r2SCAN+D3(BJ) gives A15 Mo3Si (Pm-3n, cubic) an average DOS within approximately ±0.4 eV of the Fermi level of 0.461 states/eV per atom.
PBEsol predicts that Br2HfSe (R3m, rhombohedral) (remark: doubtful: it relaxed to a cell whose proportions differ from the given one's by over 8%) has a lowest ω_opt(Γ) (< 0 if imaginary) of 86.65 cm-1, an ε∞ (isotropic average) of 6.436 and a mean long-wavelength refractive index of 2.537.
PBEsol gives Li2InGaSe2Te2 (P1) an electron band mass of 0.14 m₀.
HSE06 predicts that BiLaO2Te (I4mm, tetragonal) has a calculated Eg (direct) of 1.820 eV and a hole effective mass (harmonic mean over directions) of 0.530 m₀.
r2SCAN with HSE06 band edges gives a Ga-on-Bi antisite defect in Bi3Ga5O12 (Ia-3d, cubic) (remark: further charges may be stable) a PL FWHM (300 K, hole capture, initial charge -2) of 0.72 eV.
r2SCAN predicts that AgPt2W (P4/mmm, tetragonal) has an optical reflectivity R at 450 nm of 57 %, an optical reflectivity R at 550 nm of 58 %, an optical reflectivity R at 633 nm of 64 % and an optical reflectivity R at 650 nm of 65 %.
r2SCAN gives Fe3LaO4 (Pm-3n, cubic) a magnetization M of 1.38 μB/atom.
HSE06 predicts that AlInO3 (R3m, rhombohedral) (under biaxial strain of -3.6% in the (11-20) plane, other dimensions fixed) has a calculated Eg (direct) of 4.769 eV.
r2SCAN+rVV10 gives Mn3Rb2S4 (Ibam, orthorhombic) an elastic modulus c44 of 19.3 GPa, an elastic modulus c55 of 15.5 GPa and an elastic modulus c66 of 22.7 GPa.
r2SCAN+rVV10 predicts that Cl8O3P2Sn (P-1, triclinic) has a calculated smallest same-k valence-to-conduction gap with SOC of 3.84 eV.
r2SCAN+rVV10 with HSE06 band edges predicts that an orthorhombic perovskite NaMgF3(010)/M'-GdTaO4(001) heterostructure (remark: 4f levels left out) has a valence band offset ΔEv (positive if lower in the substrate) of -1.76 eV and a conduction band offset ΔEc (positive if lower in the substrate) of 2.24 eV.
HSE06+SOC gives holes in the valence band of AlInN2 (Pmc2_1, orthorhombic) a peak relaxation-time-normalized power factor at 300 K of 7.6 ×10¹⁰ W/(m K² s), a peak relaxation-time-normalized power factor at 600 K of 21 ×10¹⁰ W/(m K² s) and a peak relaxation-time-normalized power factor at 900 K of 43 ×10¹⁰ W/(m K² s).
PET-OMat-S (machine-learned potential) predicts that Se at the Te position (site 4 of 5) in CdHg3Te5Zn (R3m, rhombohedral) (1 of 20 replaced) has an energy of substitution of -0.07 eV.
r2SCAN predicts that the (001) surface of CuNb3O8 (P21/c) (ending in O over O, from the bulk band edges) has a surface EA of 5.75 eV.
r2SCAN gives K4PuF10 (I4/m) a magnitude of the Pu spin magnetic moment with spin-orbit coupling of 2.39 Bohr magnetons and a spin contribution to the total magnetic moment with SOC of 0.70 μB per formula unit.
mBEEF gives a neutral Sr vacancy defect in Fe4LaO12Sr3 (Im-3m, cubic) (40-site supercell) (remark: doubtful) a spin polarisation in the vicinity of the Fermi level of -1.88 % and a net μ_spin per cell of 31.11 Bohr magnetons.
In experiments on BaSe3 (P-421m), the smallest direct gap is 1.7 eV (powder, optical absorption edge) and the band gap is 1.6 eV (powder, optical absorption edge). HSE06 gives BaSe3 (P-42_1m, tetragonal) a calculated minimum vertical gap between the valence and conduction bands of 1.99 eV and a bandgap calculated with spin–orbit coupling (SOC) of 1.85 eV.
HSE06 gives AsMg2P3Sn2 (C2, monoclinic) (+2.25% isotropic strain within the (001) plane) a lowest ω_opt(Γ) (< 0 if imaginary) of 85.75 cm-1.
r2SCAN predicts that FeLi4N2 (P-1, triclinic) has an rms displacement u_rms of Li along [100] at T = 298 K of 0.137 Å, a b-axis RMS displacement of Li at 298 K of 0.125 Å, a Li c-axis RMS displacement at 298 K of 0.115 Å, an rms displacement u_rms of Fe along [100] at T = 298 K of 0.099 Å, a b-axis RMS displacement of Fe at 298 K of 0.104 Å and a Fe c-axis RMS displacement at 298 K of 0.082 Å.
r2SCAN gives β-AlCo a one-dimensional r.m.s. amplitude of vibration of cobalt atoms at 298 K of 0.057 Å and a one-dimensional r.m.s. amplitude of vibration of aluminum atoms at 298 K of 0.061 Å.
r2SCAN predicts that Al on Mg's site next to Al on Mg's site in MgO (Fm-3m) has a minimum computed energy of the pair at 4.21 Å relative to the pair at its shortest separation (total charge +2) of 0.07 eV.
r2SCAN+rVV10 gives C20H14F2 (P2_1/c, monoclinic) a V/N of 9.1 Å³/atom.
HSE06 predicts that Br6GeK2 (I4/m, tetragonal) has a photon energy at which the absorption coefficient reaches 10 μm⁻¹ of 3.344 eV, a R at 589 nm of 10.20 %, a refractive index n (λ = 589 nm) of 1.938, an extinction coefficient κ (λ = 589 nm) of 0.000, a refractive index n (λ = 193 nm) of 2.857 and an extinction coefficient κ (λ = 193 nm) of 0.828.
r2SCAN predicts that Fe4Pd15Bi (P4/mmm) has a worst-axis resistivity scaling figure of merit ρ0 × λ of 35.2 ×10⁻¹⁶ Ω m² and a transport spin polarization Pt of 64 %.
PBEsol predicts that palmierite-type Ba3O8V2 (uniaxial [1-100] strain of +0.5%) has a photon energy at which the absorption coefficient reaches 10 μm⁻¹ of 3.948 eV, a R at 589 nm of 15.06 %, a refractive index n (λ = 589 nm) of 2.268, an extinction coefficient κ (λ = 589 nm) of 0.000, a refractive index n (λ = 193 nm) of 2.493 and an extinction coefficient κ (λ = 193 nm) of 1.094.
r2SCAN gives the Al2NiSr(11-20) surface (R3m, rhombohedral) (8.4 Å thick layer) an E_surf of 1.04 J m-2.
HSE06 gives CeLi2Rb2S4 (C2/m, monoclinic) a calculated minimum vertical gap between the valence and conduction bands of 2.47 eV, a bandgap calculated with spin–orbit coupling (SOC) of 2.11 eV and a calculated smallest same-k valence-to-conduction gap with SOC of 2.34 eV.
HSE06 with spin-orbit coupling where it matters, at 300 K predicts that CaFeMoO24P6Sb2 (R3, rhombohedral) (carriers: both) (remark: without spin-orbit coupling) has a m*_DOS,e (HSE06) of 9.95 m₀ and a HSE06 density-of-states hole mass mdh of 14.11 m₀.
r2SCAN gives the Co5PtS8(110) surface (F-43m, cubic) (terminated by a half layer of S, with a half layer of Co, a half layer of S and Co3PtS4 beneath) an outward shift δz of outer S atoms with respect to mid-slab of -0.09 Å.
HSE06 gives B at the Be position in bromellite (BeO) a metastable E(2−/3−) - E_VBM of 7.97 eV and a metastable E_CBM - E(2−/3−) of 1.61 eV.
r2SCAN+rVV10 gives PtSe5V (Cmcm, orthorhombic) a worst-axis resistivity scaling figure of merit ρ0 × λ of 476 ×10⁻¹⁶ Ω m².
r2SCAN gives Ca2LiIn3Al4 (P-4m2) a V/N of 23.2 Å³/atom.